Computed values

According to DFT (r2SCAN), the Zr-Sn compound ZrSn in #62 has a R at λ = 450 nm of 42 %, a R at λ = 550 nm of 48 %, a R at λ = 633 nm of 48 % and a R at λ = 650 nm of 49 %.
According to DD-RSH-CAM, Sb_{Ge} in Be₂Ge₂AsP₃ in #5 has an E(+/0) - E_VBM of 1.48 eV and an E_CBM - E(+/0) of 0.04 eV.
At the r²SCAN with HSE06 band edges level, Si_{Al} in 4H-aluminium nitride (2a site (0, 0, 0), most favorable growth conditions for the defect) (remark: further charges may be stable) shows a formation energy in the +1 charge state with the Fermi level at the valence band maximum of -3.17 eV.
At the r²SCAN+rVV10 level, the rock-salt yttrium monobismuthide (110) surface in #225 (outermost layer YBi, subsurface YBi) shows a specific surface energy of 1.19 J m-2.
According to DFT (r2SCAN), Ga substituting for Pt (site 1 of 2) in D024 TiPt3 in P63/mmc (1 in 24) has a cell length a of 5.544 Å, a unit-cell parameter c of 9.072 Å, a mean dopant–neighbour distance over the 12 closest atoms of 2.766 Å and a change in average atomic volume of 0.008 %.
According to DFT (r2SCAN), GaAl₃N₂P₂ in #6 (+4.5% axial strain in the [001] direction) has a computed band gap of 0.81 eV.
At the DFT (r2SCAN) level, Mn2Ni9In in P4/mmm shows an unscreened plasma frequency of 4.98 eV, a root-mean-square Fermi velocity of 4.58 ×10⁵ m/s, a ρ_0λ product of 10.7 ×10⁻¹⁶ Ω m², a min. plasma freq. of 4.69 eV, a largest intraband plasma frequency of 5.11 eV and a ρ × λ (best axis) of 9.61 ×10⁻¹⁶ Ω m².
At the DFT (r2SCAN) level, the Zn-Hg-Sn compound Zn₃HgSn₈ in #221 shows a wavenumber of the lowest-lying optical phonon at the Brillouin zone centre (negative if imaginary) of 33.15 cm^-1.
At the DFT (r2SCAN) level, the anti-Ruddlesden–Popper Ca₄As₂O (103) surface in #139 (outermost layer half a layer of Ca, subsurface As) shows a specific surface energy of 0.97 J m-2.
At the DFT (r2SCAN) level, Hf2V3Co in R-3m shows a G of 69 GPa and a tensile modulus of 183 GPa.
At the GW (G0W0 from HSE06) level, CdSnO₃ (cadmium metastannate) in #161 shows a computed band gap of 2.98 eV. When CdSnO3 (Pnma) is measured, the band gap is 3.0 eV (powder).
At the DFT-PBEsol level, FePd5 in Cmmm shows an EPC constant λ for minority-spin electrons of 0.37 and a minority-spin transport electron-phonon coupling constant of 0.39.
According to r²SCAN+rVV10, Rb4ScSbCl12 in P4/mmm has a m_h (∥ ab) of 1.1 m_e.
According to PBEsol+DMFT at 600 K with a fixed double counting, paramagnetic, mu-Ta₆Co₇ (double counting: fixed, bands: pbesol, kelvin: 600) has a PM-state E_gap (DMFT) of 0.0 eV, a DMFT mass enhancement 1/Z of 1.29, a Sommerfeld constant per formula unit calculated within DMFT of 45.6 mJ/(mol K²), a largest screened local moment along one axis from paramagnetic DMFT of 0.38 Bohr magnetons and a highest DMFT-calculated instantaneous local moment along the quantization axis of 1.52 Bohr magnetons.
According to hybrid DFT (HSE06), Cs₂PaSeI₅ in #107 has a computed band gap of 2.61 eV.
At the HSE06 with spin–orbit coupling level, electrons in CsBrF₆ (caesium hexafluorobromate) in #148 (remark: The electrons are so heavy that they may hop rather than move in bands, which the calculation assumes) shows a Seebeck coefficient S at T = 600 K and doping concentration 1e+18 cm⁻³ of -805 μV/K, a Seebeck coefficient S at T = 600 K and doping concentration 1e+19 cm⁻³ of -606 μV/K, a Seebeck coefficient S at T = 600 K and doping concentration 1e+20 cm⁻³ of -408 μV/K and a Seebeck coefficient S at T = 600 K and doping concentration 1e+21 cm⁻³ of -205 μV/K.
According to PBEsol+U, a sheet of ZnCl2 (+0.75% biaxial strain in its plane) has an E_vac − E_VBM of 7.88 eV.
According to r²SCAN and HSE06, SrCuF4 in Cmc21 has an elastic tensor component C11 of 152 GPa, an elastic tensor component C12 of 66.2 GPa, an elastic tensor component C13 of 67.3 GPa, an elastic tensor component C22 of 92.6 GPa, an elastic tensor component C23 of 51.6 GPa and an elastic tensor component C33 of 84.9 GPa.
According to hybrid DFT (HSE06), a random alloy of SrMoₓGe₁₋ₓO₃ (x = 0.75) in #123 has a computed band gap of 1.03 eV.
At the r²SCAN+U+rVV10 level, Rb₂VBr₄Cl₂ in #139 shows a NN V–Cl separation of 2.26 Å, a NN V–Br separation of 2.52 Å and a NN Rb–Br separation of 3.56 Å.
According to DFT (r2SCAN), RhCu11 in C2/m has an elastic tensor component C11 of 281 GPa, an elastic tensor component C12 of 107 GPa, an elastic tensor component C13 of 124 GPa, an elastic tensor component C22 of 259 GPa, an elastic tensor component C23 of 147 GPa and an elastic tensor component C33 of 247 GPa.
According to DFT-PBEsol, the lanthanum nickel germanide LaNiGe in #109 has a ΔH_f of -0.74 eV per atom.
At the r²SCAN with spin–orbit coupling level, electrons in Hg₂Ge₂As₃P in #5 (remark: The undoped crystal's own electrons and holes change the coefficient by 10 μV/K or more up to 10¹⁸ per cm³ at 300 K, up to 10¹⁹ at 600 K and up to 10¹⁹ at 900 K, and the second set's often at heavier doping and lower temperature too. Those values hang on the gap, and on giving electrons and holes the same relaxation time. r2SCAN usually makes a gap too narrow. HSE06 gives these bands a gap of 0.04 eV) shows a maximum PF/τ at 300 K with a Seebeck coefficient of at least 100 μV/K in magnitude of 0.99 ×10¹⁰ W/(m K² s).
At the DFT (r2SCAN) level, Ti5B2As in I4/mcm shows a magnetisation μ_0M of 0.29 T and a spin polarization of the density of states at the Fermi level of -51 %.